1. SiO₂ in Ibam, orthorhombic: HSE06 calculated minimum vertical gap between the valence and conduction bands 7.70 eV; vs observed: SiO2 (P42/mnm): optical gap = 8.75 eV (single crystal, 290 K, optical absorption threshold)
2. Na6IrO6 in R-3: HSE06 calculated minimum vertical gap between the valence and conduction bands 2.40 eV
3. K₄Mg₂OsNbO₆F₆ in I4/mmm, tetragonal: HSE06 calculated minimum vertical gap between the valence and conduction bands 2.02 eV
4. Tl₂PdCr₂S₆ in C2/m, monoclinic: HSE06 calculated minimum vertical gap between the valence and conduction bands 0.90 eV, calculated band gap with SOC 0.81 eV
5. Mn₂HfTe₄ in P2/m, monoclinic: HSE06 calculated minimum vertical gap between the valence and conduction bands 0.77 eV
6. lithiotantite (LiTa₃O₈): HSE06 calculated minimum vertical gap between the valence and conduction bands 5.34 eV
7. C₂H₂O₄ in Pbca, orthorhombic: HSE06 calculated minimum vertical gap between the valence and conduction bands 4.96 eV, calculated band gap with SOC 4.96 eV
8. CaAgF₃ in Cmmm, orthorhombic: HSE06 calculated minimum vertical gap between the valence and conduction bands 3.79 eV, calculated band gap with SOC 3.56 eV
9. CuMg₂V₂O₈ in P2₁/c, monoclinic: HSE06 calculated minimum vertical gap between the valence and conduction bands 3.78 eV
10. RbYCdCl₆ in P-31c, trigonal: r²SCAN+rVV10 calculated minimum vertical gap between the valence and conduction bands 4.89 eV
11. Hg₃NpSe₂Cl₆ in C2/m, monoclinic: HSE06 calculated minimum vertical gap between the valence and conduction bands 2.99 eV
12. Hf₂(AsO₄)₂(SO₄) in Cc, monoclinic: HSE06 calculated minimum vertical gap between the valence and conduction bands 6.87 eV, calculated band gap with SOC 6.86 eV, calculated E_g^dir (with SOC) 6.86 eV
13. Rb2PdF4 in P4/mmm: HSE06 calculated minimum vertical gap between the valence and conduction bands 3.86 eV, calculated band gap with SOC 3.79 eV
14. CsK₂ZnH₅ in I4/mcm, tetragonal: HSE06 calculated minimum vertical gap between the valence and conduction bands 4.00 eV, calculated band gap with SOC 3.95 eV
15. NaFe₂O₅ in Cmcm, orthorhombic: HSE06 calculated minimum vertical gap between the valence and conduction bands 1.31 eV
16. TlNiMo₂O₈ in P-3m1, trigonal: HSE06 calculated minimum vertical gap between the valence and conduction bands 1.16 eV, calculated band gap with SOC 0.85 eV
17. kosmochlor (NaCrSi₂O₆): r²SCAN0 calculated minimum vertical gap between the valence and conduction bands 6.61 eV
18. Ba₂GeS₄ in Ama2, orthorhombic: HSE06 calculated minimum vertical gap between the valence and conduction bands 3.89 eV, calculated band gap with SOC 3.66 eV
19. Sr2ThH8 in Immm: HSE06 calculated minimum vertical gap between the valence and conduction bands 3.28 eV, calculated band gap with SOC 2.41 eV, calculated E_g^dir (with SOC) 3.28 eV
20. KTmSe₂ in R-3m, rhombohedral: HSE06 (remark: 4f levels left out) calculated minimum vertical gap between the valence and conduction bands 3.75 eV
21. Ba₂HfReN₅ in C2/m, monoclinic: r2SCAN calculated minimum vertical gap between the valence and conduction bands 1.25 eV
22. hexagonal LaBr₃, lattice parameters and atomic positions from r2SCAN+rVV10: DD-r²SCANH with spin-orbit coupling calculated minimum vertical gap between the valence and conduction bands 5.37 eV; vs observed: band gap = 5.9 eV
23. BaGdF₅ in C2/c, monoclinic: HSE06 calculated minimum vertical gap between the valence and conduction bands 9.28 eV
24. C₁₀H₆Cl₆N₂Zn in P-4b2, tetragonal: r²SCAN+rVV10 calculated minimum vertical gap between the valence and conduction bands 3.62 eV